DFT results

AuAg (P4/mmm); PBEsol; cell volume per atom: 16.8 A^3/atom
PdNiFe₂ (I4̄m2); r2SCAN; mass per unit volume: 9.15 g cm⁻³; signed distance to the hull of all other phases (positive above): 79 meV per atom; atomization energy per atom: 4.56 eV per atom; electronic density of states at the Fermi level N(E_F): 0.92 per eV per atom
AgCrGeS4 (Pm); r²SCAN, averaged at 300 K; average effective mass of holes: 1.15 m_e
CrB-type niobium monoboride; PBE; DOS within ~0.2 eV of E_F: 0.235 states/eV per atom; mean carrier speed at the Fermi energy: 5.953 10⁵ m/s
MgZn2HgSe4 (Pmm2), +1% biaxial strain in the (001) plane; r2SCAN; computed direct gap E_g,dir: 1.260 eV
cubic rubidium hexabromotellurate; HSE06; computed band-gap energy: 2.39 eV [experiment: optical gap 2.07 eV (powder, UV-visible absorption edge)]
ZnMgO₂ (R3̄m), neutral zinc vacancy defect (VZn), under -1.6% of biaxial strain in the (0001) plane ({111} on the underlying cubic axes), 28-atom cell; LAK (remark: doubtful); net spin magnetisation per cell: 2 Bohr magnetons
OsMgCaH₆ (F4̄3m), element: H; a learned potential, harmonic, on a structure that the potential relaxed and DFT didn't; lowest Γ-point optical phonon frequency from a machine-learned potential (negative if imaginary): 150 cm⁻¹; maximum phonon frequency at Γ from a machine-learned interatomic potential (no NAC): 2048 cm⁻¹; MLIP-predicted frequency of the softest cell-doubling mode (negative for an unstable mode): 80 cm⁻¹; MLIP minimum phonon frequency ω_min (negative if imaginary, otherwise 0): 0 cm⁻¹; maximum phonon frequency (machine-learning potential): 2054 cm⁻¹; average phonon frequency from a machine-learning interatomic potential: 813 cm⁻¹
BiAl₃Zn₂Ba₄K (P6̄m2); r2SCAN; r2SCAN square-wire resistivity ρ (w = 8 nm, T = 300 K): 49.3 micro-ohm cm
Li2NbOF5 (Cm); r2SCAN; mass per unit volume: 3.75 g cm⁻³; signed distance to the hull of all other phases (positive above): 7 meV per atom; atomization energy per atom: 5.11 eV per atom [experiment: Li2NbOF5 (Li2ZrF6 type, P-31m): density 3.8 g/cm³ (powder)]
BaV2H2 (P-3m1); PBEsol; ΔH_f: 0.40 eV per atom
HgLu₃C (Pm3̄m); r2SCAN; ΔH_f: -0.55 eV per atom
CrLuSe₃ (R3c); r²SCAN+rVV10; mass per unit volume: 6.68 g cm⁻³; signed distance to the hull of all other phases (positive above): 105 meV per atom; atomization energy per atom: 4.65 eV per atom
Al₂PtMn₂ (C2/m); r²SCAN+rVV10; cell volume per atom: 14.1 A^3/atom
ScCuZnP2 (P3m1); r2SCAN; ΔH_f: -0.82 eV per atom
(112̄0) CuPt-ordered GaInSb₂ surface, 8.9 Å film; LDA; surface electron affinity χ: 4.11 eV